Calculated properties

Calculations on FeAuO in Cm with hybrid DFT (HSE06) yield a calculated band gap of 0.00 eV. With hybrid DFT (HSE06), we obtain for MnP2S6 in C2 a calculated band gap of 1.14 eV. With hybrid DFT (HSE06), we obtain for Ag2CdSiS4 in I-42m a calculated band gap of 2.10 eV. Experiment gives Ag2CdSiS4 (Pmn21) a band gap of 2.56 eV (powder, diffuse reflectance). Calculations on WNi3 in Pm-3m with hybrid DFT (HSE06) yield a calculated band gap of 0.00 eV. With HISS, we obtain for CO2 in Pbcn (at 1 GPa) a calculated band gap of 9.42 eV. With hybrid DFT (HSE06), we obtain for CaY2HfO6 in R3 a calculated band gap of 6.26 eV. With hybrid DFT (HSE06), we obtain for Ca3Lu4O9 in C2/m a calculated band gap of 4.87 eV. With HSE06+D3, we obtain for YGaO3 in P4mm (on the lattice of BiGaO3) a calculated band gap of 4.59 eV. Calculations on C17H16O4S in Cc with r2SCAN+rVV10 yield a calculated band gap of 3.56 eV. Calculations on Cs2LuMg2ScSe6 in P2_1/c with hybrid DFT (HSE06) yield a calculated band gap of 3.06 eV. With hybrid DFT (HSE06), we obtain for MgPt2Ni in Cmmm a calculated band gap of 0.00 eV. Calculations on Y2GeWO8 in I-4 with hybrid DFT (HSE06) yield a calculated band gap of 4.59 eV. Calculations on K2UAs2O9 in Pmmn with DFT (r2SCAN) yield a calculated band gap of 2.83 eV. Calculations on Mg2TeSO8 in P-4m2 with TASK yield a calculated band gap of 5.01 eV. Calculations on BeAg2SiO4 in I-4 with hybrid DFT (HSE06) yield a calculated band gap of 2.65 eV. Calculations on the (0 0 1) surface of FeAl5 in Pmma (20.8 Å film) with OFR2 yield a calculated band gap of 0.00 eV.